Simulation summary

| Crystal | Symmetry | Method | B0 [GPa] | measured |
|---|---|---|---|---|
| rhombohedral Ag5Ge | R32 | MACE-MPA-0 (machine-learned potential) | 73 | - |
| tetragonal Y6Ag4AlGa | I4/mmm | PET-OMat-S (machine-learned potential) | 64 | - |
| monoclinic Mg2Si2As3P | C2 | r2SCAN meta-GGA | 69 | - |
| tetragonal Pd7Pt6Cu19 | P4/mmm | r2SCAN meta-GGA | 186 | - |
| AgAsS2 | R-3 | r2SCAN meta-GGA | 32 | - |
| monoclinic La6GeSb2Te3 | C2/m | r²SCAN+rVV10 | 59 | - |
| TaNi6Al | P4/mmm | r2SCAN meta-GGA | 222 | - |
| tetragonal KHI2 | I4/mcm | PBEsol0 | 11 | - |
| orthorhombic CaSc2Se3 | Immm | r2SCAN meta-GGA | 74 | - |
| MgGeO3 ilmenite | - | r2SCAN meta-GGA | 188 | bulk modulus = 195 GPa (ilmenite) |
| hexagonal TiCoC | P-62m | r2SCAN meta-GGA | 275 | - |
| hexagonal Mn2Ge | P-62m | r2SCAN meta-GGA | 123 | - |
| tetragonal Mg4Ag5Al | P4/mmm | r2SCAN meta-GGA | 77 | - |
| rhombohedral VWTi2C4 | R-3m | MACE-MPA-0 (machine-learned potential) | 316 | - |
| tetragonal InGa2AsSb2 | I-4m2 | DFT (PBEsol) | 52 | - |
| orthorhombic Ta3FeRu2 | Cmmm | r2SCAN meta-GGA | 250 | - |